[TPSS] Ta4NbCN4 in P3m1, No. 156, neutral vacant tantalum site (site 2 of 4), simulation box of 40 atoms: mean density of states in a window of roughly ±0.4 eV centred on EF = 0.353 states/eV per atom
[PBEsol] Ba4Mg3Cd in Im-3m, No. 229: ΔHf = -0.1 eV/atom
[r2SCAN] YAuO in P4/nmm, No. 129: V/N = 18 A^3/atom
[r2SCAN] Co3Ni3Ge2Si4 in Pm, No. 6: V/N = 12 A^3/atom
[r2SCAN+rVV10] La2OSe2 in Pnma, No. 62: bulk modulus B = 61 GPa
[r2SCAN] Ba8RhAu2Ga in Cmmm, No. 65: CIE 1976 lightness = 79, a* (CIELAB colour) = 1, b* = 12, chroma in the CIE L*a*b* colour space = 12
[r2SCAN] K4NaZn3F12 in Im-3m: bare Drude plasma energy = 1.09 eV, lowest plasmon energy = 0.90 eV, transparency bandwidth above the plasmon resonance = 2.02 eV, solar absorptance at zero transmittance = 90 %, T_lum (film thickness 10 nm) = 97 %, mean imaginary dielectric constant ε₂ due to interband transitions at wavelengths of 800 to 2500 nm = 0.35
[r2SCAN] BaGeTeO6 in P-31c, No. 163, at T = 600 K: median heat-carrier speed in the most thermally conductive direction = 2.1 km s⁻¹, median lifetime of heat-carrying phonons along the direction of highest thermal conductivity = 4.5 ps
[r2SCAN + SOC] Bi4TeS5 in C2/m, No. 12 (remark: The undoped crystal's own electrons and holes change the coefficient by 10 μV/K or more up to 10¹⁸ per cm³ at 300 K, up to 10²⁰ at 600 K and up to 10²⁰ at 900 K, and the second set's often at heavier doping and lower temperature too. Those values, of which some even have their sign reversed, hang on the gap, and on giving electrons and holes the same relaxation time. r2SCAN usually makes a gap too narrow. HSE06 gives these bands a gap of 0.33 eV): electrical conductivity divided by relaxation time (undoped, third-best conducting axis, 300 K) = 0.038 ×10¹⁸ per Ω m s, electrical conductivity divided by relaxation time (undoped, third-best conducting axis, 600 K) = 0.74 ×10¹⁸ per Ω m s, electrical conductivity divided by relaxation time (undoped, third-best conducting axis, 900 K) = 2.1 ×10¹⁸ per Ω m s
[r2SCAN+rVV10] InP2S6 in R3, No. 146, at T = 600 K: median free path ℓ of the phonons that carry heat = 19 nm, median phonon group velocity (heat-carrying modes) = 2.3 km s⁻¹, median τph (heat carriers) = 7.3 ps
[B3LYP] Ba2SmInTe5 in Cmc21, No. 36: V/N = 40 A^3/atom [observed: volume 35.76 Å³/atom (153 K, diffraction)]
[r2SCAN] Mo2Tc in I4/mmm, No. 139, NSP calculation: ΔHf = 0.0 eV/atom